Computed values

At the r²SCAN level, AgAl co-doped with Pd (2 of 10 Ag sites) and Pb (1 of 10 Al sites) (remark: it fails the test of stability) shows a volume change on formation from the elements of -0.543 %, a formation energy relative to the pure elements of -0.0621 eV/atom and an energy relative to competing phases of 0.16 eV/atom.
According to r²SCAN, WRu<sub>3</sub> (Imm2) has an energy above the hull (EAH) of 40 meV atom⁻¹, a cohesive energy E<sub>c</sub> of 6.72 eV per atom, a DOS at the Fermi level of 0.78 per eV per atom, a γ<sub>band</sub> of 7.32 mJ/(mol K²), a calculated density of 14.37 g/cm^3 and a heat of formation with spin-orbit effects included of -0.007 eV per atom.
At the r2SCAN+rVV10 level, glassy germanium-silicon-tellurium-selenium (24 at.% Ge, 26 at.% Si, 26 at.% Te and 24 at.% Se) (remark: a learned potential made the glass) shows a phonon entropy at room temperature of 4.49 k_B per atom and a vibrational zero-point energy of 33.5 meV atom⁻¹.
At the r²SCAN level, Y<sub>6</sub>In<sub>2</sub>O (Fm-3m) shows a lowest zone-centre optic mode frequency (negative when imaginary) of 57.58 cm⁻¹, an average linear thermal expansion coefficient at room temperature of 11.78 ×10⁻⁶ K⁻¹, a thermodynamic Grüneisen parameter γ<sub>th</sub> at room temperature of 1.415, a heat capacity C<sub>p</sub> at room temperature of 224.37 J/(mol K) and an entropy at 298.15 K of 357.30 J/(mol K).
At the r2SCAN+U level, Pr<sub>5</sub>Fe<sub>2</sub>O<sub>12</sub> (C2/m) shows an energy above the hull (EAH) of 77 meV atom⁻¹, a DOS at the Fermi level of 0.13 per eV per atom, a γ<sub>band</sub> of 5.5 mJ/(mol K²), a calculated density of 6.07 g/cm^3 and a total magnetic moment without the 4f contribution of 7 μB per formula unit.
According to r²SCAN, LaYCuZn (F-43m) has an energy above the hull (EAH) of 59 meV atom⁻¹, a cohesive energy E<sub>c</sub> of 3.58 eV per atom, a DOS at the Fermi level of 0.66 per eV per atom, a γ<sub>band</sub> of 6.20 mJ/(mol K²) and a calculated density of 6.26 g/cm^3.
According to PBEsol+DMFT, antiperovskite Ni<sub>3</sub>ZnC has an electronic specific heat coefficient of 12.160 mJ/(mol K²).
At the PBEsol+DMFT level, HfNi<sub>4</sub>P<sub>2</sub> (001) (P4<sub>2</sub>/mnm) (5.3 Å film) shows an electronic specific heat coefficient of 21.945 mJ/(mol K²).
According to r²SCAN, Y<sub>3</sub>NiPt<sub>2</sub>Pb<sub>3</sub> (P-62m) has an energy above the hull (EAH) of 0.0 meV atom⁻¹, a cohesive energy E<sub>c</sub> of 4.94 eV per atom, a DOS at the Fermi level of 0.42 per eV per atom, a γ<sub>band</sub> of 8.82 mJ/(mol K²), a calculated density of 11.25 g/cm^3 and a heat of formation with spin-orbit effects included of -0.838 eV per atom.
At the r²SCAN level, MgAu<sub>6</sub>Zn<sub>8</sub> (R-3) shows an energy above the hull (EAH) of 13 meV atom⁻¹, a cohesive energy E<sub>c</sub> of 2.52 eV per atom, a DOS at the Fermi level of 0.32 per eV per atom, a γ<sub>band</sub> of 11.2 mJ/(mol K²), a calculated density of 10.97 g/cm^3 and a heat of formation with spin-orbit effects included of -0.266 eV per atom.
At the PBEsol level, Rb (Im-3m) (remark: doubtful) shows an average linear thermal expansion coefficient at room temperature of 68.73 ×10⁻⁶ K⁻¹, a thermodynamic Grüneisen parameter γ<sub>th</sub> at room temperature of 1.255, a heat capacity C<sub>p</sub> at room temperature of 27.50 J/(mol K) and an entropy at 298.15 K of 74.46 J/(mol K). Experiment gives Rb (Im-3m) a linear thermal expansion coefficient of 91 10⁻⁶/K (293 K), a Grüneisen parameter of 1.26 (295 K, from the measured piston-displacement P-V-T equation of state), a heat capacity of 31.062 J/(mol K) (298.15 K) and a standard entropy of 76.78 J/(mol K) (298.15 K).
At the r2SCAN+rVV10, quasi-harmonic to first order, at constant pressure, with the electrons' part, if any level, La<sub>2</sub>Au<sub>3</sub>Sb (Pmm2) shows a r2SCAN isobaric heat capacity at room temperature of 151.8 J/(mol K).
At the PBEsol+DMFT level, TiGaSi (Cmcm) (+2.4% biaxial strain in the (001) plane, other dimensions held) shows an electronic specific heat coefficient of 4.302 mJ/(mol K²).
According to r²SCAN, HoMn<sub>6</sub>Ge<sub>6</sub> (P6/mmm) has an energy above the hull (EAH) of 23 meV atom⁻¹, a DOS at the Fermi level of 0.25 per eV per atom, a γ<sub>band</sub> of 7.5 mJ/(mol K²), a calculated density of 8.20 g/cm^3 and a total magnetic moment without the 4f contribution of 0.00 μB per formula unit.
At the r²SCAN level, ZrNb(PO<sub>4</sub>)<sub>3</sub> (R3c) shows a vibrational entropy at 50 K of 22 J/(mol K), a vibrational entropy at 100 K of 75 J/(mol K), a vibrational entropy at 200 K of 185 J/(mol K), a vibrational entropy at 298 K of 282 J/(mol K), a vibrational entropy at 600 K of 508 J/(mol K) and a vibrational entropy at 1000 K of 704 J/(mol K).
At the PBEsol+DMFT level, MoPt<sub>2</sub> (Immm) (-0.8% biaxial strain in the (100) plane) shows an electronic specific heat coefficient of 4.818 mJ/(mol K²).
At the PBEsol level, V3Mo5 (Im-3m) shows a lowest zone-centre optic mode frequency (negative when imaginary) of 188.0 cm⁻¹, an average linear thermal expansion coefficient at room temperature of 5.551 ×10⁻⁶ K⁻¹, a thermodynamic Grüneisen parameter γ<sub>th</sub> at room temperature of 1.587, a heat capacity C<sub>p</sub> at room temperature of 186.32 J/(mol K) and an entropy at 298.15 K of 211.44 J/(mol K).
At the a learned potential, quasi-harmonic to first order, at constant pressure, without any electrons' part, on a structure that the potential relaxed and DFT didn't level, La2MgNiO6 (R-3) shows a MLIP-predicted specific heat at constant pressure at room temperature of 195 J/(mol K).
At the r2SCAN, harmonic level, K<sub>2</sub>PdTe<sub>2</sub> (Immm) shows a band-edge frequency ratio f<sub>upper</sub>/f<sub>lower</sub> of the first phononic bandgap calculated with r2SCAN (1 if no gap exists) of 1.19, an E<sub>ZPE</sub> (r2SCAN) of 19.3 meV atom⁻¹ and a vibrational entropy S<sub>vib</sub> at 298 K (r2SCAN) of 225.5 J/(mol K).
At the PBEsol+DMFT level, CoPt<sub>2</sub> (I4<sub>1</sub>/amd) shows an electronic specific heat coefficient of 53.61 mJ/(mol K²).
According to r²SCAN, Zr<sub>5</sub>CoPb<sub>3</sub> (P6<sub>3</sub>/mcm) has an energy above the hull (EAH) of 0.0 meV atom⁻¹, a cohesive energy E<sub>c</sub> of 5.00 eV per atom, a DOS at the Fermi level of 0.83 per eV per atom, a γ<sub>band</sub> of 17.55 mJ/(mol K²), a calculated density of 9.59 g/cm^3 and a heat of formation with spin-orbit effects included of -0.389 eV per atom.
According to r²SCAN, PdAu4Al (Amm2) has an energy above the hull (EAH) of 61 meV atom⁻¹, a cohesive energy E<sub>c</sub> of 3.81 eV per atom, a DOS at the Fermi level of 0.35 per eV per atom, a γ<sub>band</sub> of 4.98 mJ/(mol K²), a calculated density of 15.46 g/cm^3 and a heat of formation with spin-orbit effects included of -0.262 eV per atom.
At the r²SCAN level, Hf<sub>2</sub>PtAu<sub>3</sub> (P4mm) shows an energy above the hull (EAH) of 0.0 meV atom⁻¹, a cohesive energy E<sub>c</sub> of 5.59 eV per atom, a DOS at the Fermi level of 0.23 per eV per atom, a γ<sub>band</sub> of 3.24 mJ/(mol K²), a calculated density of 17.57 g/cm^3 and a heat of formation with spin-orbit effects included of -0.830 eV per atom.
According to r2SCAN+rVV10, harmonic, Ag<sub>4</sub>CuI<sub>5</sub> (I-4) (element: Ag) has a band-edge frequency ratio f<sub>upper</sub>/f<sub>lower</sub> of the first phononic bandgap calculated with r2SCAN (1 if no gap exists) of 1.09, an E<sub>ZPE</sub> (r2SCAN) of 15.3 meV atom⁻¹, a vibrational entropy S<sub>vib</sub> at 298 K (r2SCAN) of 541 J/(mol K), a mean vibration frequency of silver atoms with the r²SCAN meta-GGA of 68 cm⁻¹, a ⟨F⟩_Ag (r²SCAN) of 41 N/m and a square root of the one-axis MSD of silver atoms at 0 K calculated with the r²SCAN functional of 0.063 Å.
At the r2SCAN+rVV10 level, glassy germanium-arsenic-selenium (38 at.% Ge, 7 at.% As and 55 at.% Se) (remark: a learned potential made the glass) shows a phonon entropy at room temperature of 4.75 k_B per atom and a vibrational zero-point energy of 27.7 meV atom⁻¹.
According to r2SCAN+U, Sr3LaMn4O12 (Im-3m) has an energy above the hull (EAH) of 10 meV atom⁻¹, a DOS at the Fermi level of 0.09 per eV per atom, a γ<sub>band</sub> of 4.4 mJ/(mol K²) and a calculated density of 6.00 g/cm^3.
At the r2SCAN+rVV10 level, Ba<sub>6</sub>SeS<sub>3</sub>Br<sub>2</sub> (C2/m) shows an energy above the hull (EAH) of 0.0 meV atom⁻¹, a cohesive energy E<sub>c</sub> of 4.64 eV per atom, a DOS at the Fermi level of 0.34 per eV per atom, a γ<sub>band</sub> of 9.6 mJ/(mol K²) and a calculated density of 4.75 g/cm^3.
At the r²SCAN level, YMgAg (Pnma) shows an energy above the hull (EAH) of 25 meV atom⁻¹, a cohesive energy E<sub>c</sub> of 3.16 eV per atom, a DOS at the Fermi level of 0.61 per eV per atom, a γ<sub>band</sub> of 4.29 mJ/(mol K²) and a calculated density of 5.23 g/cm^3.
At the PBEsol+DMFT level, B2 CoSi (+4.5% shear strain between [001] and [110]) shows an electronic specific heat coefficient of 6.588 mJ/(mol K²). Measurements on unstrained CoSi (P213) find a Sommerfeld coefficient of 1.3 mJ/(mol K²).
At the r²SCAN level, Ru2Rh3 (C2/m) shows an energy above the hull (EAH) of 44 meV atom⁻¹, a cohesive energy E<sub>c</sub> of 5.75 eV per atom, a DOS at the Fermi level of 1.08 per eV per atom, a γ<sub>band</sub> of 12.65 mJ/(mol K²) and a calculated density of 12.45 g/cm^3.
At the r²SCAN level, YMn9Si2 (I41/amd) shows an energy above the hull (EAH) of 40 meV atom⁻¹, a cohesive energy E<sub>c</sub> of 3.78 eV per atom, a DOS at the Fermi level of 0.65 per eV per atom, a γ<sub>band</sub> of 18.2 mJ/(mol K²) and a calculated density of 5.91 g/cm^3.
At the r2SCAN+rVV10 level, In<sub>3</sub>SbS<sub>2</sub> (Pmn2<sub>1</sub>) shows an energy above the hull (EAH) of 101 meV atom⁻¹, a cohesive energy E<sub>c</sub> of 3.25 eV per atom, a DOS at the Fermi level of 0.31 per eV per atom, a γ<sub>band</sub> of 4.38 mJ/(mol K²), a calculated density of 5.98 g/cm^3 and a heat of formation with spin-orbit effects included of -0.435 eV per atom.